Calculated properties

Q: What does PET-OMat-S (machine-learned potential) give for CsBaI3 in Pm-3m?
A: The G_Hill is 3.49 GPa, the polycrystalline Young's modulus (Hill) is 9.45 GPa, the elastic stiffness c11 is 26.58 GPa, the elastic stiffness c12 is 2.95 GPa, the elastic stiffness c44 is 1.04 GPa and the VRH Poisson's ratio is 0.354.

Task: estimate the r2SCAN result for a crystal of WSe2 grown at anion share 0.65 and a temperature of 700 °C, with niobium doping of 10^20.3 per cm³ (remark: in holes, at the solubility limit).
Answer: log10 of the doping limit in cm⁻³ 20.78

Task: estimate the r2SCAN+U result for TlSr2MnO5 in P4/mmm.
Answer: calculated minimum vertical gap between the valence and conduction bands 1.63 eV

Q: What does DFT-r2SCAN give for half-Heusler DyNiSb?
A: The mean atomic volume is 20.9 A^3/atom.
When it is measured, the volume is 20.92 Å³/atom (diffraction).

Q: What does DFT-r2SCAN give for Li3Pd in Fm-3m?
A: The crystal density is 3.65 g/cm3, the energy relative to the most stable decomposition products is 4 meV per atom, the crystal binding energy relative to isolated atoms is 2.47 eV atom⁻¹ and the density of states at the Fermi level is 0.25 per eV per atom.

Q: What does DFT-r2SCAN give for CsKWO4 in Cmcm?
A: The crystal density is 4.28 g/cm3 and the crystal binding energy relative to isolated atoms is 5.31 eV atom⁻¹.

Q: What does r2SCAN, of the electrons alone, at long wavelengths give for Suzuki-type Na6CdCl8?
A: The optical refractive index is 1.580 and the Δn is 0.000.

Task: estimate the r2SCAN+rVV10 result for ordered Rb0.5Li0.5MnBi in P4/nmm.
Answer: mean atomic volume 28.2 A^3/atom

Q: What does DFT-r2SCAN give for Hg7As6O18 in R32?
A: The formation energy from the elements is -1.00 eV atom⁻¹.

Task: estimate the r2SCAN+U result for LiCo(SO4)2 in P-4.
Answer: crystal density 2.45 g/cm3 and energy relative to the most stable decomposition products 64 meV per atom

Q: What does DFT-PBEsol give for a neutral H interstitial in rock-salt ZnO in Fm-3m (32-atom cell, Zn-rich) (remark: doubtful)?
A: The formation energy E_f is 1.80 eV.

Q: What does DFT-HSE06 give for Ag3Au2In5Se10 in C2?
A: The calculated energy gap is 1.01 eV.